First-principles data

At the r²SCAN level, Ni2Pt3Cu3 (Immm) shows a volume per atom of 13 Å3/atom.
At the r²SCAN level, Ti4O5 (I4/m) (+2% biaxial strain in the (001) plane) shows a volume per atom of 10 Å3/atom.
At the MS2 level, AgPS2 (P4mm) shows a volume per atom of 19 Å3/atom.
As measured, AgSbS2 (C2/c) has a volume of 23.17 Å³/atom (diffraction). According to r2SCAN+D3(BJ), AgSbS2 (Pnma) has a volume per atom of 23 Å3/atom.
According to r2SCAN+SOC, Cd3Hg2ZnS6 (P3m1) has a volume per atom of 25 Å3/atom.
At the r²SCAN level, NiPtZn (Cm) shows a volume per atom of 13 Å3/atom.
At the r²SCAN level, RuPt6Ni (P4/mmm) (remark: doubtful) shows a volume per atom of 15 Å3/atom.
At the PBEsol level, In5GaAl2O12 (P1) (+3% biaxial strain in the (100) plane) shows a volume per atom of 12 Å3/atom.
Measurements on NaBO2 (R-3c) find a volume of 11.08 Å³/atom (diffraction). According to MACE-MPA-0 (a learned potential that was trained on PBE), at its own relaxed structure and not DFT's, NaBO2 (R-3c) has a volume per atom of 12 Å3/atom.
At the PBEsol level, L12 Mn3Ge (Pm-3m) (+2% biaxial strain in the (001) plane) shows a volume per atom of 12 Å3/atom.
According to r2SCAN+rVV10, BaCmAgPo3 (Cmcm) has a volume per atom of 35 Å3/atom.
According to r2SCAN+rVV10, La2(Te2O5)(SO3)(SO4) (P1) has a volume per atom of 15 Å3/atom.
According to r²SCAN, Rh7CuGe8 (Pm) has a volume per atom of 15 Å3/atom.
According to r²SCAN, Na3Zn2AuO6 (C2/m) has a volume per atom of 11 Å3/atom.
At the GFN1-xTB (tight binding) level, NbSeS (P-3m1) (2 + 2 superlattice) shows a volume per atom of 16 Å3/atom.
According to r²SCAN, PdNi2In (P4/mmm) (-1% biaxial strain in the (001) plane) has a volume per atom of 14 Å3/atom.